Computed values

- IrSbS [Pca21, #29]: r²SCAN+rVV10 modulus of rigidity (G) 100 GPa, Young's modulus of elasticity 248 GPa
- C14H16Cu2I2N2S [P-1]: r²SCAN+rVV10 avg. Bader charge (N) -1.32 e, avg. Bader charge (H) 0.06 e, avg. Bader charge (Cu) 0.47 e, avg. Bader charge (C) 0.12 e, avg. Bader charge (S) 0.01 e, avg. Bader charge (I) -0.51 e
- Ni5(SeO3)4Br2 [P-1, #2], at T = 600 K: r²SCAN+U phonon frequency below which 50% of the heat is carried for a grain size of 100 nm 46 1/cm, phonon frequency below which 90% of the heat is carried for a grain size of 100 nm 223 1/cm
- amorphous Zr26.5Zn10.3O63.2: r²SCAN+rVV10 (remark: a learned potential made the glass; this method failed its lab check; its conductivities tend to be low) κ at 300 K in the Allen-Feldman model 1.00 W/(m·K), heat diffusivity at 300 K 0.388 mm²/s
- FeSb2O(O3)F11 [P1, #1]: r²SCAN+U+rVV10 mean atomic volume 13.7 Å³/atom
- YbBO3 [R-3c, #167], at T = 300 K: r²SCAN phonon frequency below which 50% of the heat is carried for a grain size of 100 nm 78 1/cm, phonon frequency below which 90% of the heat is carried for a grain size of 100 nm 177 1/cm
- KNaLaNbO5 [P4/nmm, #129], at T = 300 K: r²SCAN cubic anharmonic force as a percentage of the harmonic force at classical thermal displacements 16, percentage contribution of four-phonon processes to the scattering of heat-carrying phonons 12, wave-like tunneling share of κL in percent 13
- Ba2PrSbO6 [Fm-3m, #225]: r²SCAN NN Sb–O separation 1.99 Å, NN Pr–O separation 2.33 Å, NN Ba–O separation 3.06 Å
- Au8InGe2 [C2/m, #12]: r²SCAN Ge 4s electron count per atom (filled states) 1.7, mean energy of the filled germanium 4s states measured from the Fermi level -8.12 eV, Ge 4p electron count per atom (filled states) 2.7, mean energy of the filled germanium 4p states measured from the Fermi level -4.18 eV
- RaCoF6 [P-1]: r²SCAN+U shifted to the HSE06 gap photon energy at which the direct absorption coefficient reaches 1 μm⁻¹ 4.18 eV, computed absorption onset energy minus bandgap 0.40 eV, photon energy at which the direct absorption coefficient reaches 10 μm⁻¹ 4.73 eV, α at 589 nm (direct transitions only) 0.00 per μm, η_max of an ideal 0.5 μm thick solar cell (direct transitions only) 0.1 %
- AgCuCdSiSe4 [I-4, #82], Sr replacing Ag, at the defect's most favorable μ limit: r²SCAN with HSE06 band edges defect formation energy with EF halfway between the VBM and CBM 1.56 eV
- ZrTiTe4 [C2/m, #12]: LDA lowest zone-center optical phonon frequency (negative if imaginary) 76.81 1/cm
- Ba3Ge2N2 [P21/m]: r²SCAN with spin–orbit coupling (remark: The undoped crystal's own electrons and holes change the coefficient by 10 μV/K or more up to 10²¹ per cm³ at 300 K, up to 10²¹ at 600 K and up to 10²¹ at 900 K, and the second set's often at heavier doping and lower temperature too. Those values, of which some even have their sign reversed, hang on the overlap, and on giving electrons and holes the same relaxation time. r2SCAN can close a real gap. HSE06 gives these bands no gap) intrinsic thermopower at 300 K with a scattering rate proportional to the density of states -13 μV K⁻¹, intrinsic thermopower at 600 K with a scattering rate proportional to the density of states -26 μV K⁻¹, intrinsic thermopower at 900 K with a scattering rate proportional to the density of states -37 μV K⁻¹
- hollandite-type MnO2: r²SCAN+U mean atomic volume 11.3 Å³/atom; vs experiment: volume 11.43 Å³/atom (diffraction)
- orthorhombic CrB: GGA-PBEsol lowest zone-center optical phonon frequency (negative if imaginary) 286.1 1/cm
- Ag2CoNiAl4 [P4mm, #99]: PET-OMat-S (machine-learned potential) c44 25.93 GPa, Poisson's ratio (Hill) 0.372, polycrystalline longitudinal sound velocity 4.921 km s⁻¹, polycrystalline transverse sound velocity 2.223 km s⁻¹, elastic Debye temperature θD 307.7 K